DFT results

We ran HSE06 on rhombohedral barium dysprosium bismuth oxide Ba2DyBiO6 (R-3) (remark: 4f levels left out) and found that its theoretical band gap Eg is 3.93 eV.
We ran HSE06 on VO2F (Cc) and found that its theoretical band gap Eg is 2.92 eV.
When orthorhombic KNi2Sb2P2 (Immm) (sheared by +4.5% between the [010] and [001] axes) is calculated with PBEsol, the theoretical band gap Eg is 0.00 eV.
When Pt3P2S8 (P-3m1) is calculated with HSE06, the theoretical band gap Eg is 2.87 eV.
We ran HSE06 on orthorhombic Cd3SnS3Te (Amm2) (constrained to the Pb3SnS3Te lattice) and found that its theoretical band gap Eg is 0.50 eV.
When rhombohedral thallium aluminum oxide TlAlO2 (R32) is calculated with r²SCAN, the theoretical band gap Eg is 2.98 eV.
We ran r2SCAN+U on monoclinic CaCo3(P2O7)2 (P2_1/c) and found that its theoretical band gap Eg is 3.55 eV.
When hexagonal titanium gallium tin nitride Ti4GaSnN2 (P-6m2) (constrained to the Zr4GaSnN2 lattice) is calculated with rev-vdW-DF2, the theoretical band gap Eg is 0.00 eV.
When NbCuIn2 (P4/mmm) is calculated with LDA, the theoretical band gap Eg is 0.00 eV.
We ran PBEsol on monoclinic K3MgCuBiO6 (C2) and found that its theoretical band gap Eg is 0.29 eV.
When Zn2Al3Sb3Te2 (C2) is calculated with DD-r2SCANH with spin-orbit coupling, the theoretical band gap Eg is 2.02 eV.
When triclinic C22H20Mn2N4O12P2 (P-1) is calculated with r2SCAN+rVV10, the theoretical band gap Eg is 1.39 eV.
We ran r²SCAN on rhombohedral titanium chromium carbide TiCrC2 (R-3m) and found that its theoretical band gap Eg is 0.00 eV.
When orthorhombic Ti-Rh-Pt-Cu compound TiRhPtCu (Pmmm) (P = 3 GPa) is calculated with HISS, the theoretical band gap Eg is 0.00 eV.
When InWN3 (Cmme) is calculated with r2SCANh, the theoretical band gap Eg is 1.93 eV.
We ran HSE06 on a chemically disordered alloy of Lu0.75La1.25O3 (Ia-3) and found that its theoretical band gap Eg is 4.84 eV.
We ran HSE06 on monoclinic AuAsTe (010) (Cm) (thickness t = 6.0 Å) and found that its theoretical band gap Eg is 0.22 eV.
We ran LDA on tetragonal Fe-Ag compound FeAg8 (I4/mmm) and found that its theoretical band gap Eg is 0.00 eV.
When tetragonal scandium titanium tantalum oxide ScTi2TaO8 (I-4m2) is calculated with LDA, the theoretical band gap Eg is 2.64 eV.
We ran HSE06 on orthorhombic SbIF2 (Pca2_1) and found that its theoretical band gap Eg is 3.60 eV.
We ran HSE06 on cubic francium rubidium indium fluoride Fr2RbInF6 (Fm-3m) and found that its theoretical band gap Eg is 7.31 eV.
We ran HSEsol on trigonal In6NP2As3 (P3m1) and found that its theoretical band gap Eg is 0.00 eV.
We ran WC on the (010) surface of Rh5Cu (C2/m) (3.8 Å film) and found that its theoretical band gap Eg is 0.00 eV.
We ran HSE06 on monoclinic RhBO3 (P2_1/m) and found that its theoretical band gap Eg is 2.31 eV.
When Rh3TeBr7 (P3m1) is calculated with r2SCAN+rVV10, the theoretical band gap Eg is 1.23 eV.
We ran HSE06 on monoclinic barium silver indium phosphide BaAgInP2 (110) (C2/m) (thickness t = 8.1 Å) and found that its theoretical band gap Eg is 1.44 eV.
When orthorhombic Ru-Ni compound RuNi (Pmmn) is calculated with HSE06, the theoretical band gap Eg is 0.00 eV.
When tetragonal YSbS (I4/mmm) is calculated with HSE06, the theoretical band gap Eg is 0.00 eV.
When orthorhombic In5As3Se3 (Pmm2) is calculated with G0W0 with spin-orbit coupling, the theoretical band gap Eg is 1.01 eV.
We ran HSE06 on Ba4Cu2Sc2O9 (Fmmm) and found that its theoretical band gap Eg is 2.35 eV.
We ran AM05 on orthorhombic indium antimonide (InSb) (Cmcm) (under biaxial strain of +3.6% in the (010) plane) and found that its theoretical band gap Eg is 0.00 eV. In the lab, unstrained InSb (zinc blende, F-43m) shows a band gap of 0.24 eV.
We ran r²SCAN on orthorhombic Ti-Pt-Ga compound Ti6PtGa5 (Immm) and found that its theoretical band gap Eg is 0.00 eV.